With r²SCAN+U+rVV10, we obtain for TlCeVCl6 (thallium cerium vanadium chloride) (space group P-31c) a volume per atom of 30.3 Å³/atom.
Calculations on Br2 Cl2 Rb2 Sn1 (space group I4/mmm) with r²SCAN+rVV10 yield a volume per atom of 36.6 Å³/atom.
With r²SCAN, we obtain for Ir4Zn5 (space group I4/mmm) a volume per atom of 13.8 Å³/atom.
Measurements on unstrained Mg2V2O7 (P21/c) find a volume of 11.74 Å³/atom (diffraction). With r²SCAN+D3(BJ)-ATM, we obtain for α-magnesium pyrovanadate (uniaxial strain ∥ [010]: -1%) a volume per atom of 11.5 Å³/atom.
Calculations on HfZrO4 (space group I41md) with r²SCAN yield a volume per atom of 12.7 Å³/atom.
When GeTe (Fm-3m) is measured, the volume is 26.81 Å³/atom (diffraction). With r²SCAN+rVV10, we obtain for α-germanium telluride (space group R3m) a volume per atom of 27.2 Å³/atom.
With r²SCAN, we obtain for Ba1 Mn1 S6 Si2 (space group C2/c) a volume per atom of 22.7 Å³/atom.
In the lab, As2O5 (P212121) shows a volume of 12.07 Å³/atom (diffraction). Calculations on arsenic pentoxide (space group P212121) with PBE yield a volume per atom of 12.8 Å³/atom.